First-principles data

## Al₂Pd₆Pt₅Ni₃ [C2]
PBEsol results
volume per atom: 13.8 Å^3/atom

## Tl₂BaSe₂O₆ [R-3m]
r2SCAN+rVV10 results
volume per atom: 27.0 Å^3/atom

## Cd2STe [Cm]
LDA results
remark: doubtful: it relaxed to a cell whose proportions differ from the given one's by over 8%
volume per atom: 23.0 Å^3/atom

## Cu₂Li₃ [Fmmm]
r2SCAN results
volume per atom: 14.8 Å^3/atom

## La2Ni4PdGe3 [P-4m2]
r2SCAN results
volume per atom: 17.1 Å^3/atom

## ScIn3S6 [I41/amd], no spin
r2SCAN+rVV10 results
volume per atom: 23.4 Å^3/atom

## MnPa2S5 [Pbam]
r2SCAN results
volume per atom: 20.3 Å^3/atom

## Cu₂Ni₂Ca₃P₄ [P-3m1]
r2SCAN results
volume per atom: 17.3 Å^3/atom

## SnSi₇ [I-42m], pressure: 1 GPa
PBEsol results
volume per atom: 21.3 Å^3/atom

## Ga₂In₃BSb₆ [P3m1]
PBEsol results
volume per atom: 29.8 Å^3/atom

## WN [Fm-3m]
PBEsol results
volume per atom: 10.1 Å^3/atom
observed: WN (P-6m2): volume = 10.23 Å³/atom (diffraction)

## SnCrAsO₆ [P312]
r2SCAN+U results
volume per atom: 10.2 Å^3/atom

## chalcopyrite ZnGeAs₂
HSE06 results
volume per atom: 22.7 Å^3/atom
observed: volume = 22.40 Å³/atom (diffraction)

## Ba3Sr6La6Al6Re4O35 [Immm]
r2SCAN results
volume per atom: 12.8 Å^3/atom

## RhPt₅ [P-62m]
HSE06 results
volume per atom: 15.0 Å^3/atom

## AlInCl₆ [C2], (001)-plane biaxial strain: +1%
BEEF-vdW results
volume per atom: 27.0 Å^3/atom